Calculated properties

Al1 Mg2 Ni2 (space group #15) by r2SCAN => energy above the hull (EAH) 94 meV per atom, cohesive energy Ec 3.53 eV/atom, N(EF) 0.33 per eV per atom, band value of the electronic specific heat coefficient 3.95 mJ/(mol K²), volumetric mass density 4.22 g/cm3
Ga4 In2 Sr3 (space group #12) by r2SCAN => energy above the hull (EAH) 51 meV per atom, cohesive energy Ec 2.95 eV/atom, N(EF) 0.42 per eV per atom, band value of the electronic specific heat coefficient 8.91 mJ/(mol K²), volumetric mass density 5.07 g/cm3
Fe2 Np1 Si2 (space group #139) by r2SCAN => energy above the hull (EAH) 0.0 meV per atom, cohesive energy Ec 5.05 eV/atom, N(EF) 0.44 per eV per atom, band value of the electronic specific heat coefficient 5.25 mJ/(mol K²), volumetric mass density 8.56 g/cm3, heat of formation with spin-orbit effects included -0.434 eV/atom
Zr6P2N (space group C2/m) by r2SCAN => energy above the hull (EAH) 27 meV per atom, cohesive energy Ec 6.33 eV/atom, N(EF) 0.54 per eV per atom, band value of the electronic specific heat coefficient 11.43 mJ/(mol K²), volumetric mass density 6.43 g/cm3
Ga2 Sc1 (space group #74) by r2SCAN => energy above the hull (EAH) 0.0 meV per atom, cohesive energy Ec 3.86 eV/atom, N(EF) 0.51 per eV per atom, band value of the electronic specific heat coefficient 3.63 mJ/(mol K²), volumetric mass density 5.77 g/cm3
Nb1 Ru5 Zr4 (space group #123) by r2SCAN => energy above the hull (EAH) 23 meV per atom, cohesive energy Ec 6.68 eV/atom, N(EF) 0.40 per eV per atom, band value of the electronic specific heat coefficient 9.5 mJ/(mol K²), volumetric mass density 9.43 g/cm3
Ag1 Cu1 F6 (space group #149) by r2SCAN => Cv(50 K) 27.2 J/(mol K), Cv(100 K) 76.0 J/(mol K), Cv(200 K) 140.0 J/(mol K), Cv(298 K) 167.2 J/(mol K), Cv(600 K) 190.4 J/(mol K), Cv(1000 K) 196.0 J/(mol K)
Ag2 Pt1 Sc1 (space group #139) by r2SCAN => energy above the hull (EAH) 85 meV per atom, cohesive energy Ec 4.44 eV/atom, N(EF) 0.40 per eV per atom, band value of the electronic specific heat coefficient 3.72 mJ/(mol K²), volumetric mass density 11.07 g/cm3, heat of formation with spin-orbit effects included -0.559 eV/atom
Ca1 H6 O16 S4 (space group #2) by r2SCAN+rVV10 => Cv(50 K) 100 J/(mol K), Cv(100 K) 173 J/(mol K), Cv(200 K) 275 J/(mol K), Cv(298 K) 356 J/(mol K), Cv(600 K) 508 J/(mol K), Cv(1000 K) 586 J/(mol K)
As1 Hf1 Rh5 (space group #123) by r2SCAN => energy above the hull (EAH) 27 meV per atom, cohesive energy Ec 5.85 eV/atom, N(EF) 0.64 per eV per atom, band value of the electronic specific heat coefficient 10.57 mJ/(mol K²), volumetric mass density 11.96 g/cm3, heat of formation with spin-orbit effects included -0.642 eV/atom
Fe1 Nb1 Sc1 Si2 (space group #12) by PBEsol+DMFT => Sommerfeld coefficient 11.240 mJ/(mol K²)
Ca3 Ge13 Rh4 (space group #223) by r2SCAN => energy above the hull (EAH) 89 meV per atom, cohesive energy Ec 4.35 eV/atom, N(EF) 0.38 per eV per atom, band value of the electronic specific heat coefficient 17.8 mJ/(mol K²), volumetric mass density 6.68 g/cm3
Co2 Ge1 P1 Sr1 (space group #107), (100) surface, 3.8 Å film by PBEsol+DMFT => Sommerfeld coefficient 9.940 mJ/(mol K²)
glassy In0.56Zn0.28Al0.16Ox by r2SCAN+rVV10 (remark: a learned potential made the glass) => vibrational entropy at 300 K 2.59 k_B per atom, ZPE 64.0 meV per atom
Co2 Cu3 Pt2 (space group #160) by PBEsol+DMFT => Sommerfeld coefficient 117.32 mJ/(mol K²)
FeAsS (space group P21/c), at 3 GPa by r2SCAN => softest optical mode frequency at q = 0 (negative if unstable) 150.2 cm-1, average linear thermal expansion coefficient at 300 K 6.834 ppm/K, mean Gruneisen parameter ⟨γ⟩ (300 K) 1.374, CP(T = 300 K) 63.48 J/(mol K), S(298.15 K) 60.00 J/(mol K) [experimental value: FeAsS (P21/c) at ambient pressure: linear thermal expansion coefficient 10.3 10⁻⁶/K (300 to 673 K, in situ synchrotron X-ray diffraction), standard entropy 68.49 J/(mol K) (298.15 K, integrated low-temperature calorimetric heat capacity); FeAsS (arsenopyrite, P21/c) at ambient pressure: heat capacity 68.44 J/(mol K) (298 K)]